Computed values

According to DFT-r2SCAN, Ir$_5$Ga (Cmmm, orthorhombic) has an electronic density of states N(E$_F$) with SO coupling of 0.77 per eV per atom.

According to DFT-r2SCAN, TiVAg (I4/mmm, tetragonal) has a magnitude of the V quadrupole coupling constant of 4.92 MHz, a V NQR frequency ν$_{NQR}$ (highest line) of 1.05 MHz, an EFG V$_{zz}$ (Ag) of -3.16 ×10²¹ V/m² and an EFG asymmetry parameter η at the Ag site of 0.00.

At the DFT-r2SCAN level, MnNi$_2$Pt$_3$ (P$\bar{3}$m1, trigonal) (remark: the magnetic order is undecided) shows a largest atomic magnetic moment of 3.99 Bohr magnetons, a magnetisation μ$_{0M}$ of 0.00 T, an unsigned degree of spin polarisation at E$_F$ of 0.00 % and an energy of the lowest non-ferromagnetic order relative to the ferromagnetic state of -2 meV per magnetic atom.

At the DFT (LDA) level, NbPt$_4$ (I4/m, tetragonal) shows a V/N of 15 Å³/atom.

According to DFT-r2SCAN, Ca$_4$(CN$_2$)N$_2$ (Pnma, orthorhombic) has a shear modulus of 32.2 GPa, a Young's modulus E of 83.9 GPa, a lateral contraction ratio ν of 0.30, a mass density of 2.70 g/cc, a hydrostatic bulk modulus of 69.3 GPa and an elastic anisotropy index Aᵁ of 0.75.

At the DFT-r2SCAN level, Pt$_2$Co$_3$Si$_4$ (P3m1, trigonal) shows a V/N of 14 Å³/atom.

According to DFT-HSE06, HgCd5Se2Te4 (P3m1) has a calculated electronic band gap of 0.8 eV.

At the r²SCAN+rVV10 level, Au$_4$AtCl$_3$ (Cmm2, orthorhombic) shows an effective mass of holes in the a direction of 0.35 m0, a m$_h$* along b of 0.56 m0 and a hole eff. mass (c direction) of 18 m0.

According to r²SCAN+rVV10, Rb3Dy2HoS6 (C2/m) has a CBM effective mass of 0.53 m0.

According to DFT-r2SCAN, Ba$_2$Ga (I4/mmm, tetragonal) has a lowest zone-center optical phonon frequency (negative if imaginary) of 58.28 cm^-1.

At the DFT-r2SCAN level, PdPtIn (P2$_1$/m, monoclinic) shows a reflectivity (450 nm) of 48 %, a reflectivity (550 nm) of 55 %, a reflectivity (633 nm) of 59 % and a reflectivity (650 nm) of 60 %.

According to DFT-PBEsol, a neutral Zn vacancy (site 1 of 2) in Sc2Zn3Si (Fmmm) (36-atom cell) has an electronic density of states near the Fermi level (within about 0.4 eV) of 0.547 states/eV per atom.

According to r²SCAN+rVV10, PuCl$_2$F$_2$ (Cmmm, orthorhombic) has a m$_e$* along c of 7.0 m0, an electron effective mass along [100] of 28 m0 and an effective mass of electrons along the crystallographic b axis of 39 m0.

According to DFT-HSE06, SrMgP3O2N5 (P21/c) has a calculated direct band gap of 5.62 eV and a calculated E$_{gap}$ with SO coupling of 5.62 eV.

According to DFT-PBEsol, ZrPt$_2$Ni (I4/mmm, tetragonal) has a V/N of 15 Å³/atom.

At the r²SCAN shifted to the HSE06 gap level, Pb(PF$_6$)Br (P1, triclinic) shows a long-wavelength index of refraction of 1.73, a high-frequency dielectric constant of 3.00, a 589 nm refractive index of 1.78, a static electronic birefringence of 0.243, a birefringence (λ = 589 nm) of 0.290 and a V-number of 22.

According to DFT-r2SCAN, Bi$_5$Ru$_2$O$_{12}$ (C2/m, monoclinic) has a CBM effective mass of 2.50 m0.

At the DFT-r2SCAN level, (SF3)(BF4) (Pnma) shows a V/N of 13 Å³/atom. Experiment gives it a volume of 13.77 Å³/atom (diffraction).

According to DFT-r2SCAN, KErO$_2$ (R$\bar{3}$m, rhombohedral) (at 300 K) has a median heat-carrier MFP of 34 nm, a median heat-carrier speed of 3.0 km s⁻¹ and a median τ$_{ph}$ (heat carriers) of 9.8 ps.

At the DFT-PBEsol level, Cs$_2$MgAu$_9$ (Pmm2, orthorhombic) shows a formation enthalpy of -0.2 eV/atom.

At the DFT-r2SCAN level, interstitial Cl in L12 ScAl3 (Pm-3m) shows a binding energy of a single interstitial Cl atom of -3.33 eV, a relaxation volume of one Cl interstitial of 32.8 Å³ and a Δμ$_{tot}$ of the cell upon incorporation of a single Cl atom of 0.00 Bohr magnetons.

According to r²SCAN+rVV10, C$_5$H$_{18}$Cl$_3$N$_5$O$_3$RuS (P2$_1$, monoclinic) has an average Bader volume per Cl atom of 31.8 Å³.

According to DFT-r2SCAN, Mg$_3$Zn$_2$ (P4$_2$/mnm, tetragonal) has a minimum Zn–Zn interatomic distance of 2.55 Å and a shortest Mg–Zn distance of 2.73 Å.

At the DFT-r2SCAN level, UCo$_4$B (P6/mmm, hexagonal) shows an elastic constant C$_{11}$ of 279 GPa, an elastic constant C$_{12}$ of 109 GPa, an elastic constant C$_{13}$ of 131 GPa, an elastic constant C$_{33}$ of 334 GPa and an elastic constant C$_{44}$ of 76.0 GPa.